Calculated properties

Task: estimate the BLYP result for iron phosphorus trisulfide (C2/m) (remark: it relaxed far from the starting structure).
Answer: unit-cell edge length a 6.036 Å, b-axis lattice constant 10.595 Å, c-axis length 11.602 Å and lattice angle β 101.15 degrees
Measurements on it find a = 5.939, b = 10.296, c = 6.716 Å (monoclinic layered, powder XRD, on the paper's own axes).

Q: What does r2SCAN give for Zn$_{17}$ZrSc (R3m)?
A: The ΔE$_f$ is -0.2 eV/atom.

Task: estimate the r2SCAN result for GaMg$_3$Y$_4$ (P4/mmm).
Answer: bulk modulus B 49 GPa

Task: estimate the rSCAN result for SnMg$_3$SeTe$_3$ (R3m) (remark: doubtful: it includes the strain energy of another functional's geometry).
Answer: ΔE$_f$ -0.9 eV/atom

Task: estimate the HSE06+D3 result for a sheet of Te2Se (two layers, turned 180°, Te over Te).
Answer: unit-cell edge length a 4.036 Å, nearest-neighbor distance averaged over all atoms 2.864 Å, thickness between the outermost atoms 9.917 Å and interlayer separation d (center to center) 6.500 Å

Task: estimate the r2SCAN result for CuIrRh$_3$ (P$\bar{1}$).
Answer: Fermi-level DOS including spin-orbit effects 1.10 per eV per atom and atomisation energy per atom including spin-orbit effects 5.19 eV/atom

Task: estimate the r²SCAN+U result for GaMnSr$_2$O$_5$ (Fmmm).
Answer: E above hull 21 meV/atom and ρ 5.23 g/cm^3

Q: What does r2SCAN give for Pu$_2$Ba$_3$LiO$_9$ (Cm)?
A: The c-axis hole mass m$_h$,c is 7.5 m0, the hole effective mass along the b axis is 9.5 m0 and the hole effective mass along the a axis is 48 m0.